Computed values

Crystal  Space group  Case  Method  Volume [Å³/atom]  measured
Y₂O₅C  Cmcm  -  HSE06  12  -
beta-MoB2  R-3m  -  PET-OMat-S (machine-learned potential)  9  MoB2 (P6/mmm): volume 8.27 Å³/atom (diffraction)
half-Heusler CoNbSb  F4̄3m  -  PET-OMAD-S (machine-learned potential)  17  -
Cr3Si-type Nb₃Sb  -  -  GGA-PBEsol  18  volume 18.24 Å³/atom (diffraction)
PdCo  R3̄m  (101̄0) in-plane biaxial strain of +1.5%  MACE-MPA-0 (machine-learned potential)  14  -
CoB₂O₃F₂  R32  -  r2SCAN+U+rVV10  9  -
Ba₃PI₃  R3m  -  r2SCAN+rVV10  45  -
IrCdLa₂O₆  P2₁/c  -  GGA-PBE  14  -
TlBiS2  R-3m  at 6 GPa  LDA  23  TlBiS2 (R-3m) at ambient pressure: volume 26.59 Å³/atom (295 K, diffraction)
zinc-blende AlP  F4̄3m  uniaxial strain ∥ [001]: +0.8%  GGA-PBEsol  20  -
Y20Al19B18  P321  -  r²SCAN  17  -
Ni₂Tl₇F₁₁  Imm2  -  r2SCAN+U  18  -
layered RhLiO₂  -  (0001) in-plane biaxial strain of -2%  GGA-PBE  10  -
Rh₃Sc₂Si₅  P4/mnc  -  r²SCAN  15  -
RuRe₂B₂  P6₃/mmc  -  r²SCAN  11  -
Eu₂GeSe₄  P2₁  -  r²SCAN  28  volume 28.02 Å³/atom (diffraction)
Na2PdCl4  P4/m  -  r²SCAN  24  Na2PdCl4 (P4/ncc): volume 24.56 Å³/atom (diffraction)
Al₃CaBa₂Si₃  R32  -  r²SCAN  26  -
YF₃  Pnma  -  GGA-PBE  13  volume 11.96 Å³/atom (diffraction)
scheelite WSrO₄  -  -  GGA-PBEsol  14  -
Th₂SbI₂  R3̄m  -  r²SCAN  38  -
CsCl-type AgMg  -  (110) in-plane biaxial strain of +0.8%  r²SCAN  18  unstrained AgMg (Pm-3m): volume 18.00 Å³/atom (diffraction)
zircon-type YAsO4  I41/amd  -  PW91  14  volume 12.40 Å³/atom (diffraction)
MnPtI6  R-3  -  r2SCAN+U  34  -